DFT results

Within hybrid DFT (HSE06), Au2InGaSe4 (I-4) is found to have a theoretical E_gap with SO coupling of 0.00 eV.

Within hybrid DFT (HSE06), In7GaP8 (F-43m) is found to have a theoretical E_gap with SO coupling of 1.37 eV.

Bi12AlO20 (I23) was studied in DFT (r2SCAN), where its theoretical E_gap with SO coupling equals 0.00 eV.

Within hybrid DFT (HSE06), LiIr3O8 (P21/c) is found to have a theoretical E_gap with SO coupling of 0.10 eV and a theoretical direct band gap with SOC of 0.22 eV.

Measurements on IrSb2 (P21/c) find a band gap of 0.98 eV (polycrystal, from high-temperature transport measurements). Within DFT (r2SCAN), IrSb2 (Pnnm) is found to have a theoretical E_gap with SO coupling of 0.00 eV.

Within hybrid DFT (HSE06), Sr4UN4 (C2/m) is found to have a theoretical E_gap with SO coupling of 0.00 eV.

Within DFT (r2SCAN), Pd9GaSb2 (P4/mmm) is found to have a theoretical E_gap with SO coupling of 0.00 eV.

Within r2SCAN+rVV10, Ag3Pt3Te8 (R-3m) is found to have a theoretical E_gap with SO coupling of 0.00 eV.

TaPtGe (Pnma) was studied in DFT (r2SCAN), where its theoretical E_gap with SO coupling equals 0.00 eV.

Bi2FeO6 (P4_2/mnm) was studied in r2SCAN+U, where its theoretical E_gap with SO coupling equals 0.00 eV.

ScZrPt2Sn2 (R3m) was studied in DFT (r2SCAN), where its theoretical E_gap with SO coupling equals 0.00 eV.

BaPt4In6 (P-6m2) was studied in DFT (r2SCAN), where its theoretical E_gap with SO coupling equals 0.00 eV.